Reported measurements

Researchers measured Cs2LiYCl6 (elpasolite (cubic K2NaAlF6 type), Fm-3m, 40 atoms per cell, powder X-ray diffraction) and found that its unit cell volume is 1151 Å³. Researchers measured Mn2P (Fe2P type, P-62m, 9 atoms per cell) and found that its unit cell volume is 110.8 Å³. When KCrF3 (tetragonal perovskite, I4/mcm, 20 atoms per cell, 298 K, synchrotron powder X-ray diffraction) is measured, the unit cell volume is 293.8 Å³. When Ti2N (δ', I41/amd, Z = 4) is measured, the unit cell volume is 150.9 Å³. When CeGa2 (AlB2 type, P6/mmm, 3 atoms per cell) is measured, the unit cell volume is 69.02 Å³. Researchers measured RhAs (Pnma, Z = 4) and found that its unit cell volume is 121.4 Å³. Researchers measured Fe3P (tetragonal Ni3P-type, I-4, Z = 8, powder, 300 K, X-ray diffraction) and found that its unit cell volume is 369.9 Å³. Researchers measured Na3AlSe3 (P21/c, Z = 4, diffraction) and found that its unit cell volume is 712.8 Å³.